Calculated properties

Formula  Symmetry  System  expt.  Method  Remark  Result
CoIr<sub>2</sub>  C2/m, monoclinic  -  -  MACE-MPA-0 (machine-learned potential)  -  enthalpy of formation 0.0 eV per atom
Al<sub>2</sub>As<sub>3</sub>Na<sub>2</sub>  P2<sub>1</sub>/c, monoclinic  (010) plane strained biaxially by -2.4%  unstrained Al2As3Na2 (P21/c): volume = 22.70 Å³/atom (diffraction)  DFT-PBEsol  -  volume 22 Å³ per atom
ZnBe2Se3  Cc  -  -  DFT-HSE06  -  calculated direct band gap 3.83 eV; calculated band gap in the presence of spin-orbit coupling 3.40 eV
CoLa<sub>3</sub>S<sub>7</sub>Si  P6<sub>3</sub>, hexagonal  -  -  r2SCAN and HSE06  -  largest longitudinal piezoelectric stress constant 0.91 C/m2; maximum longitudinal piezoelectric strain coefficient 16.3 pC/N; largest shear piezoelectric strain coefficient 19.5 pC/N; magnitude of the piezoelectric charge constant under hydrostatic pressure 0.6 pC/N; longitudinal g<sub>max</sub> 86.0 mV m/N; maximum thickness-mode electromechanical coupling coefficient k_t² 4.5 %
C<sub>12</sub>Ca  P6/mmm, hexagonal  -  -  r2SCAN+rVV10  -  width of the energy range where the principal components of Re ε differ in sign 0.33 eV; average interband contribution to Im(ε) in the 800–2500 nm range 4.5
AuPtRhTi  I-4m2, tetragonal  -  -  DFT-r2SCAN  -  average atomic basin volume of titanium from Bader analysis 9.2 Å^3; average atomic basin volume of rhodium from Bader analysis 16.0 Å^3; average atomic basin volume of platinum from Bader analysis 18.4 Å^3; average atomic basin volume of gold from Bader analysis 17.4 Å^3
IrWZn  P4/nmm, tetragonal  -  -  DFT-r2SCAN  -  enthalpy of formation -0.2 eV per atom
TbBiI6  C2  -  -  DFT-HSE06  4f levels left out  calculated band gap 3.5 eV
SrAg2Zn4  I4/mmm  -  -  DFT-r2SCAN  -  average interband contribution to Im(ε) in the 800–2500 nm range 38
I-42d SiO2(100) on Pnma ScAlO3(100)  -  -  -  r2SCAN+rVV10 with HSE06 band edges  -  ΔE<sub>v</sub> (SiO<sub>2</sub> relative to ScAlO<sub>3</sub>) -1.93 eV; ΔE<sub>c</sub> (SiO<sub>2</sub> relative to ScAlO<sub>3</sub>) -0.63 eV
α-Al2O3  R-3c  Y on Al's site next to interstitial H  -  DFT-HSE06  -  metastable (0/-1) thermodynamic transition level above the valence band edge 4.15 eV; metastable (0/-1) thermodynamic transition level below the conduction band edge 3.96 eV
AlC<sub>2</sub>Hf<sub>4</sub>Sn  P-6m2, hexagonal  -  -  DFT-r2SCAN  -  shear elastic modulus 107 GPa; E-modulus 258 GPa; transverse contraction ratio 0.21; mass density 10.8 g/cc; bulk modulus 147 GPa; A^U 0.01
C<sub>3</sub>MoTaW  R3, rhombohedral  -  -  DFT-r2SCAN  -  phonon-limited basal-plane resistivity at 300 K 20.27 uOhm cm; ρ<sub>c</sub> (phonon-limited, 300 K) 29.00 uOhm cm; electron-phonon coupling parameter 0.502; 300 K electron mean free path 5.560 nm
Ga2O3  R-3  -  Ga2O3 (β, C2/m): electronic permittivity = 3.6, refractive index = 1.89  DFT-PBEsol  -  lowest zone-center optical phonon frequency (negative if imaginary) 133.3 1/cm; mean clamped-ion dielectric constant 4.247; directionally averaged long-wavelength refractive index 2.061
monoclinic HfO<sub>2</sub>  -  silicon-zirconium pair (Si<sub>Hf</sub>–Zr<sub>Hf</sub>)  -  PBE0  some electrons of Si_Hf–Zr_Hf(-2) may be the host's own; some electrons of Si_Hf(-2) may be the host's own  binding energy of the complex for (Si<sub>Hf</sub>–Zr<sub>Hf</sub>)′′ formed from Si<sub>Hf</sub>′′ + Zr<sub>Hf</sub><sup>×</sup> (energy cost of separating the pair) 0.03 eV
VMnAlC  P-3m1  -  -  DFT-r2SCAN  -  volume magnetization μ<sub>0M</sub> 0.60 T; P(E<sub>F</sub>) -24 %